Computed values

Q: What does hybrid DFT (HSE06) give for CaTi(PO4)2 (C2/m)?
A: The calculated minimum direct band gap is 4.08 eV and the calculated band gap with SOC is 4.08 eV.

Q: What does r2SCAN+rVV10 with HSE06 band edges give for a N interstitial in tetragonal ThNBr (No. 129) (remark: further charges may be stable)?
A: The ε(-/+) − Ev is 1.40 eV, the Ec − ε(-/+) is 2.23 eV, the ε(3-/-) − Ev is 3.31 eV and the Ec − ε(3-/-) is 0.31 eV.

Task: estimate the r2SCAN + spin-orbit coupling result for monoclinic BiYS3 (No. 11).
Answer: intrinsic thermopower at 900 K with a scattering rate proportional to the density of states 425 μV K⁻¹

Task: estimate the DFT (r2SCAN) result for trigonal PbCu2SrSb2 (No. 164).
Answer: ΔEf -0.4 eV atom⁻¹

Task: estimate the DFT (r2SCAN) result for cubic AgF3 (No. 204).
Answer: ratio of bulk to shear moduli (K/G) 1.26, compressional wave velocity 2.98 km/s, transverse acoustic velocity 1.85 km/s, average speed of sound 2.04 km/s, Debye temperature 242 K and κph,min 0.59 W/mK

Q: What does DFT (r2SCAN) give for triclinic AgPtP2O8 (No. 2)?
A: The magnetic polarization J is 0.074 T and the spin polarisation at the Fermi level is -94 %.

Q: What does r2SCAN+rVV10 give for I4/mmm WSi2(001) on Cccm SrGa2Te4(010) (remark: this method failed a lab check: work of separation)?
A: The work of separation W_sep is 0.58 J/m².

Task: estimate the r2SCAN-L result for tetragonal SnGeSi6 (No. 82) (+1.2% (100) biaxial strain).
Answer: mh* (harmonic average over directions) 0.187 m₀

Q: What does HSE06 with spin-orbit coupling where it matters, at 300 K give for trigonal Ge3Te2Se (No. 164)?
A: The electron density-of-states effective mass (HSE06) is 0.15 m₀.

Task: estimate the DFT (r2SCAN) result for tetragonal SnIrNi2 (No. 123).
Answer: second-order elastic constant C11 320 GPa, second-order elastic constant C12 188 GPa, second-order elastic constant C13 147 GPa, second-order elastic constant C33 293 GPa, second-order elastic constant C44 117 GPa and second-order elastic constant C66 117 GPa

Task: estimate the DFT (r2SCAN) result for tetragonal LiCu2Sc3 (No. 123) (in the Sc3Cu2Zn lattice).
Answer: calculated band gap 0.0 eV

Task: estimate the r2SCAN+rVV10 result for tetragonal Ba8P5I (No. 82).
Answer: average volume per atom 34 A^3/atom

Task: estimate the DFT (r2SCAN) result for HfTi2Zn9 (R-3m).
Answer: occupation n_5d per Hf atom 3.8, occupied Hf 5d band centre relative to EF -2.12 eV, occupation n_3d per Ti atom 3.2, occupied Ti 3d band centre relative to EF -1.31 eV, occupation n_3d per Zn atom 10 and occupied Zn 3d band centre relative to EF -7.76 eV

Q: What does DFT (PBEsol) give for HfZrAuAg (P4mm)?
A: The (ρλ)_avg over directions is 13.62 10⁻¹⁶ Ω m², the ab-plane ρ × λ is 12.63 10⁻¹⁶ Ω m², the ρ0 × λ (∥ c) is 16.14 10⁻¹⁶ Ω m², the Poisson's ratio (Voigt–Reuss–Hill average) is 0.308, the polycrystalline P-wave velocity is 4.199 km/s and the shear sound speed (polycrystalline) is 2.213 km/s.

Task: estimate the DFT (r2SCAN) result for orthorhombic InAu3Pd (No. 63).
Answer: electronic DOS at the Fermi energy 0.27 per eV per atom

Q: What does DFT (r2SCAN) give for trigonal Gd2La6O11 (No. 164)?
A: The site magnetic moment (max.) is 6.90 μB, the magnetic polarization J is 0.00 T and the ferromagnetic stabilization energy relative to the lowest competing magnetic order is -33 meV per magnetic atom.

Q: What does DFT (r2SCAN) give for orthorhombic NbY3O7 (No. 20)?
A: The bulk modulus K is 146 GPa.

Q: What does DFT (r2SCAN) give for the (101) surface plane of tetragonal CoFe3 (No. 139) (a half-occupied layer of Fe termination above Fe and Co)?
A: The work function Φ is 4.2 eV.

Task: estimate the DFT (r2SCAN) result for orthorhombic Ag2Sc3C (No. 65).
Answer: ΔEf -0.4 eV atom⁻¹

Q: What does DFT (r2SCAN) give for Y4Cu2S (C2/m)?
A: The second-order elastic constant C46 is 8.2 GPa.

Q: What does DFT (r2SCAN) give for CaNi3Si2 (P6/mmm)?
A: The shear modulus is 77.3 GPa, the Young modulus is 196 GPa, the ν is 0.27, the D_calc is 5.46 g cm⁻³, the bulk modulus (K) is 137 GPa and the Ranganathan–Ostoja-Starzewski anisotropy index is 0.29.

Task: estimate the hybrid DFT (HSE06) result for hexagonal MgSr2GeTe (No. 194).
Answer: calculated band gap 0.8 eV

Task: estimate the DFT (r2SCAN) result for orthorhombic RuCaLi2F8 (No. 65).
Answer: n-type DOS effective mass 31 m₀, conduction-band effective DOS at room temperature 4.4e+21 cm^-3, gap to the next-higher conduction band in the same spin channel 0.08 eV, DOS effective mass m*_DOS (holes) 38 m₀, effective density of states in the valence band at room temperature 5.8e+21 cm^-3 and VB1–VB2 splitting in the spin channel of the VBM 0.73 eV

Q: What does LAK give for Ag2MoO4 (Fd-3m) (on the r2SCAN structure)?
A: The calculated band gap is 2.6 eV.
In the lab, Ag2MoO4 (Fd-3m) shows an optical gap of 3.38 eV (the highest of five samples, the lowest being 3.30 eV, at an unstated temperature, by diffuse reflectance, on a powder).